{"formula": "CaIr₂P₂", "sg": "P3₂21", "xc": "DFT (r2SCAN)", "calculated density [g cm⁻³]": 9.06, "energy relative to the most stable decomposition products [meV per atom]": -28, "cohesive energy per atom [eV per atom]": 5.65}
{"formula": "MgMnFeTaO₆", "sg": "R3", "xc": "r2SCAN+U", "calculated density [g cm⁻³]": 6.29, "energy relative to the most stable decomposition products [meV per atom]": 30}
{"formula": "Ca₂Sn₃O₈", "sg": "R-3m", "xc": "r2SCAN+rVV10", "calculated density [g cm⁻³]": 5.23, "energy relative to the most stable decomposition products [meV per atom]": 43, "cohesive energy per atom [eV per atom]": 5.28}
{"formula": "amorphous Ni₀.₅Pd₀.₅", "xc": "DFT (r2SCAN)", "remark": "a learned potential made the glass; some cells are partly ordered", "mass density (ρ) [g cm⁻³]": 10.5}
{"formula": "K₆PbMgSc₄S₁₂", "sg": "P-1", "xc": "hybrid DFT (HSE06)", "calculated density [g cm⁻³]": 3.04}
{"formula": "CdIn₂SnP₄", "sg": "I-42m", "xc": "r2SCAN+rVV10", "calculated density [g cm⁻³]": 4.79, "energy relative to the most stable decomposition products [meV per atom]": 0, "cohesive energy per atom [eV per atom]": 3.29}
{"formula": "Ag3AsS4", "sg": "Pmn21", "xc": "hybrid DFT (HSE06)", "calculated density [g cm⁻³]": 4.742, "average nearest-neighbor distance [Å]": 2.321, "cell length a [Å]": 7.919, "unit-cell parameter b [Å]": 6.993, "lattice parameter c [Å]": 6.661, "avg. distance from As to its 4 NNs [Å]": 2.187, "experimental value": "a = 7.801, b = 6.973, c = 6.567 Å (diffraction, on the paper's own axes)"}
{"formula": "amorphous Ta₂O₅-SiO₂ (46.2 mol% SiO₂, balance Ta₂O₅)", "xc": "r2SCAN+rVV10", "remark": "a learned potential made the glass", "mass density (ρ) [g cm⁻³]": 6.036, "modulus of elasticity in tension [GPa]": 91.143, "average coordination number of the cations": 5.139, "avg. bond length [Å]": 1.866, "energy of formation ΔE_f [eV per atom]": -3.008}